When Sc2TaRu5Si2 in P4/mbm is calculated with r²SCAN, the interband ε2 (0.5 eV) is 15, the interband ε2 (0.75 eV) is 11, the interband ε2 (1 eV) is 13, the interband ε2 (1.25 eV) is 17, the interband ε2 (1.5 eV) is 19 and the interband ε2 (2 eV) is 19. We ran r²SCAN on InNp₂Pt₂ in No. 127 and found that its volume is 23 Å³ per atom. When Bi₂Ge₃O₉ in No. 176 is calculated with r²SCAN, the electron density of states mass is 0.90 m_e, the effective density of conduction states at 300 K is 2.2e+19 per cm³, the distance to the next conduction band is 0.65 eV, the hole mass is 1.7 m_e, the hole density of states mass is 1.7 m_e and the effective density of valence states at 300 K is 5.3e+19 per cm³. We ran phonons alone in PBEsol, with the spins held in order, at 300 K on L10 iron platinum and found that its phonon-limited mean free path of electrons at 300 K is 34.9 nm and its phonon-limited resistivity at 300 K is 3.91 μΩ cm. We ran HSE on an Oᵢ center in tricalcium tungstate (Ca₃WO₆) in No. 14 and found that its transition level above valence band (+2/+1) is 1.14 eV, its transition level below conduction band (+2/+1) is 3.60 eV, its transition level above valence band (+1/0) is 1.30 eV, its transition level below conduction band (+1/0) is 3.44 eV, its transition level above valence band (0/-2) is 3.04 eV and its transition level below conduction band (0/-2) is 1.70 eV. We ran r²SCAN+U on Ba₁₆Co₁₅O₄₈Ti in No. 2 and found that its density is 6.02 g/cm³ and its energy above competing phases is 8 meV/atom. We ran r²SCAN on the 121Sb Mössbauer resonance in Nb₂Pd₉Sb in No. 123 and found that its isomer shift against InSb (Sb) is 1.39 mm/s, its quadrupole coupling (Sb) is 0.54 mm/s, its field gradient Vzz (Sb) is -1.23 ×10²¹ V/m² and its field gradient's asymmetry (Sb) is 0.00. We ran r²SCAN+rVV10 on C2/c SrAl4O7(100) on P63/mmc MoTe2(0001) and found that its work of separation is 0.323 J/m², its shortest distance across is 3.18 Å and its interface dipole is -0.363 eV. When Ba2NiPaO6 in Fm-3m is calculated with r²SCAN+U, the calculated band gap is 0.0 eV. When Fe₃Sn in No. 221 is calculated with r²SCAN, the net magnetic moment is 2.0 μB per atom. In the lab, Fe3Sn (P63/mmc) shows a saturation moment per atom of 1.7 μB (single crystal, 2 K, SQUID magnetometry). When electrons in Ba4VN4 in P-1 is calculated with r²SCAN + SOC (remark: The undoped crystal's own electrons and holes change the coefficient by 10 μV/K or more up to 10¹⁹ per cm³ at 300 K, up to 10²⁰ at 600 K and up to 10²¹ at 900 K, and the second set's often at heavier doping and lower temperature too. Those values hang on the gap, and on giving electrons and holes the same relaxation time. r2SCAN usually makes a gap too narrow. HSE06 gives these bands a gap of 0.36 eV), the Seebeck coefficient at 900 K (doping 1e+18 per cm³) is -9 μV/K, the Seebeck coefficient at 900 K (doping 1e+19 per cm³) is -15 μV/K, the Seebeck coefficient at 900 K (doping 1e+20 per cm³) is -68 μV/K and the Seebeck coefficient at 900 K (doping 1e+21 per cm³) is -117 μV/K. We ran HSE on a Vac_S center in calcium zinc oxysulfide (CaZnOS) in No. 186 and found that its transition level above valence band (+2/0) is 1.69 eV, its transition level below conduction band (+2/0) is 2.35 eV, its transition level above valence band (0/-1) is 3.62 eV, its transition level below conduction band (0/-1) is 0.42 eV, its transition level above valence band (-1/-2) is 4.03 eV and its transition level below conduction band (-1/-2) is 0.01 eV. We ran r²SCAN with HSE06 band edges on interstitial N in CdGeN2 in Pna21 (in equilibrium with the phases into which the crystal would decompose) (remark: further charges may be stable) and found that its formation energy with Fermi level in mid gap is 3.40 eV. We ran r²SCAN on Cu₂Ga₃Hf₂ in No. 12 and found that its field gradient Vzz (Hf) is -8.99 ×10²¹ V/m², its field gradient's asymmetry (Hf) is 0.91, its quadrupole coupling size (Hf) is 732 MHz, its highest NQR line (Hf) is 143 MHz, its field gradient Vzz (Cu) is 2.12 ×10²¹ V/m² and its field gradient's asymmetry (Cu) is 0.14. We ran r²SCAN+rVV10 on ClCs₂I₅Pa in No. 107 and found that its sizes of spin moments (with spin-orbit coupling, Pa) is 0.87 μB. When Ca₄Se₅Sr₂Te in No. 5 (+3.38% shear deformation between [100] and [010]) is calculated with evGW0@r²SCAN, the calculated band gap is 3.7 eV. When MgTi5N6 in C2/m is calculated with GGA-PBEsol, the bulk modulus is 276 GPa. We ran HSE on CoP₂U in No. 129 and found that its net magnetic moment is 0.7 μB per atom. When GeVZr in No. 139 is calculated with r²SCAN, the shear modulus is 85 GPa and the Young's modulus is 210 GPa. We ran SevenNet-l3i5 (machine-learned potential) on F₈SiSr₂ in No. 12 (+3% [001] uniaxial strain) and found that its lowest optical phonon at the zone centre (negative if imaginary) is 74.34 cm⁻¹. When hole carriers in B₆Cs₂H₂₄LiY in No. 202 is calculated with r²SCAN + SOC, the highest power factor over relaxation time (300 K) is 18 ×10¹⁰ W/(m K² s), the highest power factor over relaxation time (600 K) is 38 ×10¹⁰ W/(m K² s) and the highest power factor over relaxation time (900 K) is 50 ×10¹⁰ W/(m K² s). When PtSbSi in No. 61 is calculated with a fit to the RPA's screening (on r²SCAN's bands), the inverse range of the screening is 1.33 Å⁻¹. When the tetragonal BaS₃ (101)/cubic Si (111) heterojunction is calculated with r²SCAN+rVV10 with HSE06 band edges, the valence offset (film less substrate) is -0.271 eV and the conduction offset (film less substrate) is 1.07 eV. We ran r²SCAN on SrOsF6 in P-1 and found that its sizes of spin moments (with spin-orbit coupling, Os) is 0.94 μB.